low-temperature Ni3Sn2; DFT (r2SCAN); bulk modulus: 147 GPa
tetragonal PtAlO4 (No. 109); DFT (r2SCAN); bulk modulus: 244 GPa
tetragonal ordered YCoSi0.75Ge0.25 (No. 107); PET-OMat-S (machine-learned potential); bulk modulus: 88 GPa
tetragonal SnBi4Sb4Se (No. 79); r²SCAN+rVV10; bulk modulus: 42 GPa
triclinic Fe2V3Sb(PO4)6 (No. 1); r²SCAN+U; bulk modulus: 142 GPa
orthorhombic SrEr2Se4 (No. 62); r²SCAN+rVV10; bulk modulus: 60 GPa
trigonal YBiTeO6 (No. 163); DFT (r2SCAN); bulk modulus: 129 GPa
hexagonal Mg3RuPd2Sn3 (No. 189); DFT (r2SCAN); bulk modulus: 99 GPa
tetragonal Mg3Cu4Ga (No. 139); PET-OMat-S (machine-learned potential); bulk modulus: 78 GPa
monoclinic TlIn(CO3)2 (No. 15); DFT (r2SCAN); bulk modulus: 57 GPa
SrTiO3 (R3m); DFT (r2SCAN); bulk modulus: 153 GPa; vs experiment: SrTiO3 (Pm-3m): bulk modulus = 168.6 GPa (pulse-echo ultrasonics at ambient conditions)
tetragonal ordered SrMg0.5Zn1.5Pd2 (No. 115); DFT (r2SCAN); bulk modulus: 76 GPa